Simulation summary

Compound & Space group & Functional & Remark & Energy of formation [eV/atom] & measured \\
\hline
C15 Fe$_{2}$Gd & - & vdW-DF3-opt2 & - & -0.10 & formation enthalpy = -34.79 kJ/mol (298 K, solution calorimetry in molten Al) \\
CdTlKF$_{4}$ & I4mm & r2SCAN & - & -2.44 & - \\
La3Ga4Ge4 & Immm & r2SCAN & - & -0.60 & - \\
Y2Se3 & C2/c & vdW-DF3-opt1 & - & -1.93 & - \\
IrWGe$_{3}$ & P-4c2 & r²SCAN+rVV10 & - & 0.00 & - \\
monticellite (calcium magnesium orthosilicate) & Pnma & revPBE & - & -2.81 & formation enthalpy = -2263.1 kJ/mol, or -3.3508 eV/atom (monticellite, 298 K) \\
HfSi (hafnium monosilicide) & Fm-3m & PBEsol & - & -0.60 & HfSi (Pnma): formation enthalpy = -142 kJ/mol (298 K) \\
Al$_{8}$Zr$_{3}$Y & P3m1 & AM05 & - & -0.53 & - \\
GaNi$_{2}$Er$_{6}$ & Immm & r2SCAN & - & -0.41 & - \\
Sn$_{2}$CuNi$_{8}$Bi & P3m1 & LDA & doubtful: it includes the strain energy of another functional's geometry & 0.06 & - \\
AlMgSc$_{2}$ & Fm-3m & r2SCAN & - & -0.30 & - \\
Ge2Bi2TeSe5 & Cm & r²SCAN+D3(BJ) & - & -0.34 & - \\
SnTiHf$_{2}$Te$_{5}$S$_{3}$ & Pm & r²SCAN+D3(BJ) & - & -0.95 & - \\
MgInN & R-3m & r2SCAN & - & -0.40 & - \\
Ca$_{2}$K$_{2}$PAs & P4mm & r2SCAN & - & -1.00 & - \\
Ga$_{2}$Au$_{2}$Ba & I4/mmm & r²SCAN+SOC & - & -0.63 & - \\
IrSbTe & Pmn2$_{1}$ & OFR2 & doubtful: it includes the strain energy of another functional's geometry & -0.46 & - \\
FrICl₆ & #166 & r²SCAN+rVV10 & - & -0.85 & - \\
ZnMg$_{3}$O$_{4}$ & Pmmm & r2SCAN & - & -2.62 & - \\
C$_{30}$H$_{28}$Cl$_{2}$N$_{4}$O$_{2}$Pt & P-1 & r²SCAN+rVV10 & - & -0.06 & - \\
Ag$_{2}$Cu$_{2}$Ca & I4/mmm & MS-B86bl & - & -0.05 & - \\
SnZn$_{7}$Mg$_{40}$N$_{32}$ & Imm2 & r²SCANh & - & -0.66 & - \\
AlIr$_{4}$Sr$_{2}$Ge$_{3}$ & P-4m2 & r2SCAN & - & -0.72 & - \\
Mg2BN2F & P-6m2 & r²SCAN+rVV10 & - & -1.78 & - \\